DFT results

When MgLa2HfO6 (R-3, No. 148) is calculated with LDA+U, the theoretical smallest direct gap is 4.417 eV. When Sc2MgRh3 (P4/mmm) is calculated with r2SCAN meta-GGA, the phonon-limited resistivity at 300 K is 5.0 μΩ cm. We ran r2SCAN+U on TmCoO3 (Pnma, No. 62) (evaluated at temperature T = 300 K) and found that its lattice thermal conductivity (a) is 12 W/(m K), its lattice thermal conductivity (b) is 10 W/(m K) and its lattice thermal conductivity (c) is 10 W/(m K). We ran r2SCAN + spin-orbit coupling on TlAgS (Pnma, No. 62) (remark: The undoped crystal's own electrons and holes change the coefficient by 10 μV/K or more up to 10¹⁸ per cm³ at 600 K and up to 10¹⁹ at 900 K, and the second set's often at heavier doping and lower temperature too. Those values, of which some even have their sign reversed, hang on the gap, and on giving electrons and holes the same relaxation time. r2SCAN usually makes a gap too narrow. HSE06 gives these bands a gap of 0.98 eV) and found that its undoped Seebeck coefficient (300 K) is -299 μV/K, its undoped Seebeck coefficient (600 K) is -143 μV/K and its undoped Seebeck coefficient (900 K) is -86 μV/K. We ran r2SCAN meta-GGA on Mg2RhIn5 (Cmcm, No. 63) and found that its net magnetic moment is 0.00 μB/atom. We ran r2SCAN meta-GGA on Rh2Ga (I4/mmm, No. 139) and found that its nearest neighbours (Rh–Ga) is 2.55 Å. We ran r2SCAN meta-GGA on the (10-10) facet of CaCu2Ge (P63/mmc, No. 194) (film thickness 10.7 Å) and found that its work function is 3.24 eV. We ran r2SCAN meta-GGA on BaScPd (P4/nmm, No. 129) and found that its mean Bader charge (Ba) is 1.00 e, its mean Bader charge (Sc) is 1.38 e and its mean Bader charge (Pd) is -2.38 e. When ZnBeTe2 (Pmn21) (at 600 K) is calculated with r2SCAN+rVV10, the median free path (heat carriers) is 68 nm, the median speed (heat carriers) is 2.1 km/s and the median lifetime (heat carriers) is 33 ps. We ran r2SCAN meta-GGA on AgAlGeS4 (I-4, No. 82) and found that its mean electron effective mass is 0.31 m_e. When SrPb2CdF8 (Pmmm, No. 47) is calculated with r2SCAN meta-GGA, the electron density of states mass is 0.56 m_e, the effective density of conduction states at 300 K is 1e+19 per cm³, the distance to the next conduction band is 1.22 eV, the hole mass is 3.0 m_e, the hole density of states mass is 5.0 m_e and the effective density of valence states at 300 K is 2.8e+20 per cm³. We ran DFT (PBEsol) on ordered Ca2MgSb0.5As0.5Bi (Cm, No. 8) and found that its lowest optical phonon at the zone centre (negative if imaginary) is 46.57 cm⁻¹. We ran r2SCAN meta-GGA on FeOSe (P21/c, No. 14) and found that its mean phonon frequency is 209 cm-1, its Debye temperature of the mean phonon frequency is 400 K, its widest phonon gap is 20 cm-1, its zero point energy is 38.8 meV/atom and its isochoric specific heat at 298 K is 0.450 J/(g K). When substitutional N on the O site in ordered Mg0.75Zn0.25O (P4/mmm, No. 123) (1d position, fractional coordinates 0.5, 0.5, 0.5) is calculated with r2SCAN with HSE06 band edges, the transition level above valence band (+1/0) is 0.97 eV, the transition level below conduction band (+1/0) is 3.56 eV, the transition level above valence band (0/-1) is 1.59 eV and the transition level below conduction band (0/-1) is 2.93 eV. When Cs4Pr3BiS8 (R-3m, No. 166) is calculated with r2SCAN+rVV10 (remark: 4f levels left out), the energy above hull is 1 meV/atom, the density is 4.74 g/cm³ and the formation energy with spin-orbit coupling is -1.803 eV/atom. When MnPd4Pt4 (I4/mmm, No. 139) is calculated with r2SCAN meta-GGA, the permittivity at 633 nm (ε1) is -12 and the permittivity at 633 nm (ε2) is 22. When a neutral vacancy on the Zn sublattice in ZnNiCr4S8 (F-43m, No. 216) (Zn-rich regime) is calculated with r2SCAN meta-GGA, the unrelaxed formation energy is 3.03 eV and the change of net moment is -2 μB. When FeSi2 (P4/mmm) is measured, the formation enthalpy is -77.8 kJ/mol (tetragonal). We ran r2SCAN meta-GGA on tetragonal FeSi2 and found that its formation energy is -0.21 eV/atom. Experiment gives CuIn3Se5 (phase not stated) a band gap of 1.23 eV. When CuIn3Se5 (P1, No. 1) is calculated with r2SCANh, the theoretical least direct gap is 1.17 eV, the theoretical band gap with spin-orbit coupling is 1.13 eV, the density is 5.43 g/cm³ and the energy above competing phases is 5 meV/atom. We ran r2SCAN meta-GGA on ScH2Br (R-3m, No. 166) and found that its formation energy is -1.06 eV/atom. We ran DFT (PBEsol) on Ir2Au (I4/mmm, No. 139) (with the lattice vectors of Ir2Pt) and found that its resistivity from phonons at 300 K (in the basal plane) is 11.07 μΩ cm, its resistivity from phonons at 300 K (along c) is 10.17 μΩ cm, its electron-phonon coupling constant λ is 0.410 and its electrons' mean free path at 300 K is 6.946 nm. We ran HSE06 hybrid DFT on Ge substituting for Sb in Zr5Ga2Sb (Fmmm) (1 in 4) and found that its substitution energy is 0.49 eV. We ran HSE06 hybrid DFT on Li2VBr4 (Cmmm, No. 65) and found that its theoretical band gap is 4.23 eV. We ran r2SCAN meta-GGA on ordered Hf0.5Ti0.5Nb7 (Cmmm, No. 65) and found that its plasma frequency is 6.06 eV, its rms Fermi velocity is 4.22 ×10⁵ m/s, its resistivity times mean free path is 6.23 ×10⁻¹⁶ Ω m², its lowest plasma frequency is 5.21 eV, its highest plasma frequency is 7.15 eV and its resistivity times mean free path along best axis is 4.45 ×10⁻¹⁶ Ω m². We ran r2SCAN meta-GGA on ScZn11Si (C2/m, No. 12) and found that its mean Bader charge (Sc) is 1.51 e, its mean Bader charge (Zn) is -0.09 e and its mean Bader charge (Si) is -0.54 e. When amorphous In41Sn36Ga23 oxide is calculated with r2SCAN+rVV10 (remark: a learned potential made the glass; this method failed its lab check; its conductivities tend to be low), the Allen-Feldman thermal conductivity (100 K) is 0.428 W/(m K), the Allen-Feldman thermal conductivity (150 K) is 0.569 W/(m K), the Allen-Feldman thermal conductivity (200 K) is 0.667 W/(m K), the Allen-Feldman thermal conductivity (250 K) is 0.736 W/(m K), the Allen-Feldman thermal conductivity (400 K) is 0.842 W/(m K) and the Allen-Feldman thermal conductivity (500 K) is 0.874 W/(m K). We ran r2SCAN+rVV10 on Re(0001) on Si-ended La2SiO5(010) (X1 oxyorthosilicate structure) and found that its spacing is 2.10 Å. When the (100) facet of Si17As12 (F-43m, No. 216) is calculated with r2SCAN meta-GGA, the surface energy is 0.46 J/m2. We ran r2SCAN meta-GGA on Ru2P (Pnma, No. 62) and found that its largest atomic moment is 0.69 μB, its magnetisation is 0.28 T, its size of the spin polarisation at Fermi level is 35 % and its lead of parallel spins over the best other order is 5.9 meV per magnetic atom. We ran r2SCAN meta-GGA on the (110) surface of VCrMnAl (F-43m) (ending in VCrMnAl over VCrMnAl) and found that its surface energy is 2.22 J/m2. When CsYZnSe3 (Cmcm) is measured, the volume is 29.82 Å³/atom (153 K, diffraction). We ran r2SCAN meta-GGA on CsYZnSe3 (Cmcm, No. 63) and found that its volume is 30.5 Å³/atom. We ran DFT (PBEsol) on ordered CaAuAgSi1.5Ge0.5 (C2, No. 5) and found that its formation energy is -0.45 eV/atom.